Simulation summary

Experiment gives BAs (F-43m) a smallest direct gap of 4.12 eV (zinc blende, 300 K, spectroscopic ellipsometry), a band gap of 1.82 eV (zincblende) and a density of 5.22 g/cm³ (zincblende, 300 K). According to HSE06+D3, zincblende boron arsenide has a theoretical lowest direct bandgap of 4.15 eV, a theoretical band-gap energy (incl. SOC) of 1.72 eV, a density of 5.40 g/cm³ and a ΔE vs. competing phases of -17 meV atom⁻¹.